DFT results

compound & symmetry & case & method & remark & result & experiment \\
\hline
BaYAgSe3 & Cmcm & at 300 K & r2SCAN+rVV10 & - & phonon thermal conductivity (κ$_{ph}$) 1.8 W/mK; k$_L$ (no isotope scattering) 1.9 W/mK; lattice thermal conductivity at a crystallite size of 100 nm 1.4 W/mK; phonon thermal diffusivity 1.2 mm²/s; isochoric heat capacity per unit volume 1.51 MJ/(m³ K); anharmonic phonon linewidth as a percentage of phonon frequency (weighted by heat capacity) 2.1 & - \\
6H-perovskite Ba$_3$MgSb$_2$O$_9$ & - & Ni substituting for Mg, optimal growth conditions for forming the defect & r2SCAN with HSE06 band edges & - & E$_f$(q = 0, E$_F$ = E$_{VBM}$) 0.08 eV; E$_f$(q = -1, E$_F$ = E$_{VBM}$) 4.74 eV; E$_f$(q = -3, E$_F$ = E$_{VBM}$) 13.86 eV; E$_f$(q = -4, E$_F$ = E$_{VBM}$) 17.99 eV & - \\
Ti$_3$Pt/Al$_2$O$_3$ stack & - & - & r2SCAN & a learned potential made the glass; this method failed a lab check: effective work function on HfO₂ & WF_eff 3.804 eV & - \\
orthorhombic CrF$_3$ & #62 & - & r2SCAN+U & - & ρ 3.58 g/cm³; signed distance to the hull of all other phases (positive above) 35 meV/atom & CrF3 (R-3c): density 3.8 g/cm³ (288 to 298 K) \\
monoclinic CsCuInCl$_6$ & #5 & - & HSE06 & - & largest magnitude of the magnetisation integrated over one Cu-centred atomic sphere 0.67 Bohr magnetons & - \\
tetragonal BaYCuCoO$_5$ & #129 & - & r2SCAN & - & AFM–PM transition temperature T$_N$ 413 K; mean-field ordering temperature 635 K; magnon energy bandwidth 354 meV; highest magnon speed 30 km/s; spin-wave velocity along the slowest direction 11 km/s & - \\
Fd-3m LuIr2(111) on P21/m TiS3(10-1) & - & - & r2SCAN+rVV10 with HSE06 band edges & this method failed a lab check: a barrier's change between two metals on one substrate & barrier height Φ$_{Bn}$ 0.36 eV; barrier height Φ$_{Bp}$ 0.73 eV & - \\
Sr3MoO6 & P21/c & La on Sr's site, site 2a at 0 0 0 & r2SCAN with HSE06 band edges & further charges may be stable; Its formation energy is below zero at every Fermi level, so either the crystal takes up this defect in bulk, or a competing phase that would limit it isn't listed & number of unpaired electrons per defect of charge +1 0.00; number of unpaired electrons per defect of charge 0 1 & - \\
trigonal Cu$_2$SnP$_2$(11$\bar{2}$0) surface & #164 & film thickness 7.6 Å & optPBE-vdW & doubtful: it includes the strain energy of another functional's geometry & surface energy per unit area 0.71 J/m2 & - \\
YCuMg14O16 & P4/mmm & - & r2SCAN & - & electron DOS mass m$_{de}$ 0.36 m0; effective density of states at the conduction band edge at room temperature 5.5e+18 cm⁻³; E$_{CB2}$ − E$_{CB1}$ 0.99 eV; m$_h$ 3.8 m0; m*$_{DOS}$,h 8.2 m0; N$_v$ at room temperature 5.9e+20 cm⁻³ & - \\
orthorhombic Mo$_6$B$_5$ & #38 & spin-orbit: if heavy & r2SCAN with the coupling to phonons & - & linear specific heat coefficient γ$_{el}$ (r2SCAN, incl. any SOC correction) 24.66 mJ/(mol K²) & - \\
monoclinic ZrSi$_2$O$_6$ & #15 & F in an interstitial position & r2SCAN, against HSE06's band edges & - & donor ionization energy 5.50 eV; deepest defect level measured from the nearest band edge 1.85 eV; E$_A$ − E$_V$ 1.85 eV & - \\
tetragonal Ta$_5$Mo$_4$Pt & #123 & - & r2SCAN+SOC & - & near-Fermi-level density of states (DOS, window half-width ≈ 0.2 eV) 0.644 states/eV per atom & - \\
Zr3Cr2Mn7 & R-3m & - & r2SCAN & - & μ_Cr -2.88 Bohr magnetons & - \\
orthorhombic KSrNb$_2$O$_6$ & #65 & C substituting for O (site 1 of 2), substitution level 1/18 & HSE06 & - & near-Fermi-level density of states (DOS, window half-width ≈ 0.4 eV) 0.123 states/eV per atom & - \\
monoclinic KUCl$_4$ & #15 & - & r2SCAN+U & - & occupied Cl 3p band centre relative to the VBM -3.64 eV & - \\
orthorhombic ScWMo & #74 & - & r2SCAN & - & real relative permittivity (n² − k²) at 633 nm 0.67; imaginary part of the dielectric function at 633 nm 36 & - \\
Ti3AlCN & P-3m1 & - & PET-OMAD-S (machine-learned potential) & - & Voigt–Reuss–Hill shear modulus 114.9 GPa; isotropic Young's modulus in the Voigt–Reuss–Hill (VRH) scheme 277.9 GPa; C11 313.7 GPa; C12 87.69 GPa; C13 86.78 GPa; C33 285.9 GPa & Ti3AlCN (alloy, P63/mmc): shear modulus 137 GPa (300 K, resonant ultrasound spectroscopy), Young's modulus 330 GPa (300 K, resonant ultrasound spectroscopy) \\
2H-CuInO$_2$ & - & - & r2SCAN & - & modulus of elasticity in shear 39.8 GPa; E 109 GPa; Poisson ratio 0.37; ρ 6.39 g/cm³; B 133 GPa; universal anisotropy index A^U 2.4 & - \\
tetragonal Cs$_2$EuBr$_2$Cl$_2$ & #139 & - & HSE06 & - & calculated E$_g$ 3.01 eV & - \\
half-Heusler TbNiSb & F-43m & electrons & HSE06 & - & max. power factor/τ (T = 300 K) 22 ×10¹⁰ W/(m K² s); max. power factor/τ (T = 600 K) 53 ×10¹⁰ W/(m K² s); max. power factor/τ (T = 900 K) 89 ×10¹⁰ W/(m K² s) & - \\
cubic RuAl(100)/orthorhombic AlGaN$_2$(010) [wurtzite (10-10)] & - & - & r2SCAN+rVV10 with HSE06 band edges & this method failed a lab check: a barrier's change between two metals on one substrate & barrier height Φ$_{Bn}$ 2.24 eV; barrier height Φ$_{Bp}$ 2.15 eV & - \\
NiSiF₆ & R3̄ & at 600 K & r2SCAN+U & - & phonon thermal conductivity (κ$_{ph}$) 4.4 W/mK; k$_L$ (no isotope scattering) 4.5 W/mK; lattice thermal conductivity at a crystallite size of 100 nm 3.7 W/mK; phonon thermal diffusivity 1.3 mm²/s; isochoric heat capacity per unit volume 3.53 MJ/(m³ K); anharmonic phonon linewidth as a percentage of phonon frequency (weighted by heat capacity) 3.8 & - \\
tetragonal Zr$_2$Rh$_4$Ir$_2$B & #139 & - & r2SCAN & - & average Zr Bader charge 1.84 e; average Rh Bader charge -0.52 e; average Ir Bader charge -0.90 e; average B Bader charge 0.20 e & - \\
Ga2Al3 & R-3m & (10-11) surface, 10.0 Å film & r2SCAN+SOC & - & calculated E$_g$ 0.00 eV & - \\
trigonal Cs$_3$NaMo$_2$O$_8$(01$\bar{1}$1) surface & #164 & terminated by a half layer of Cs over O, from the bulk band edges & HSE06 & - & surface ionization potential (IP) 6.12 eV & - \\
rhombohedral Mg$_4$PdAg$_2$ & #166 & Pt substituting for Ag, substitution level 1/8 & rev-vdW-DF2 & doubtful: it includes the strain energy of another functional's geometry & energy of substitution -1.43 eV & - \\
orthorhombic Ti$_5$Ru & #65 & uniaxially strained by +3% along [100] & r2SCAN & - & length of lattice vector a 4.660 Å; lattice constant b 13.84 Å; unit-cell parameter c 3.069 Å; ρ 5.712 g/cm³; average nearest-neighbor distance ⟨d$_{NN}$⟩ 2.672 Å; shortest Ru nearest-neighbour distance 2.528 Å & - \\
Zn2GeS4 & I-42m & holes & r2SCAN with spin–orbit coupling & - & S (300 K, doping 1e+18 cm⁻³) 672 uV/K; S (300 K, doping 1e+19 cm⁻³) 475 uV/K; S (300 K, doping 1e+20 cm⁻³) 285 uV/K; S (300 K, doping 1e+21 cm⁻³) 125 uV/K & - \\
Sr2ZnO3 & C2/c & at 300 K & r2SCAN & - & intragrain lattice thermal conductivity along a for a grain size of 100 nm 1.4 W/mK; lattice thermal conductivity along the b axis within a single 100 nm grain 1.8 W/mK; lattice contribution to the thermal conductivity along c within one grain of size 100 nm 1.9 W/mK & - \\
rhombohedral AgMnSe$_2$ & #160 & - & r2SCAN & - & C11 82.2 GPa; C12 40.2 GPa; C13 53.9 GPa; C33 127 GPa; C44 7.4 GPa; C14 -8.2 GPa & - \\
monoclinic Fr$_2$H$_2$Se & #15 & - & r2SCAN+rVV10 & - & E_above_hull 0.0 meV/atom; ρ 5.72 g/cm³; ΔE$_f$ with SOC -0.762 eV/atom & - \\